Computed values

crystal & space group & method & result & expt. \\
\hline
Ba6 Ir1 Pt1 & #148 & r²SCAN & E above hull 32 meV per atom; atomisation energy per atom 3.50 eV/atom; ρ 5.15 g/cm^3; formation enthalpy with spin-orbit coupling -0.340 eV/atom & - \\
O7 Sc2 Si2 & #2 & r²SCAN & cell volume per atom 10.9 Å³ per atom & O7 Sc2 Si2 (C2/m): volume = 11.47 Å³/atom (diffraction) \\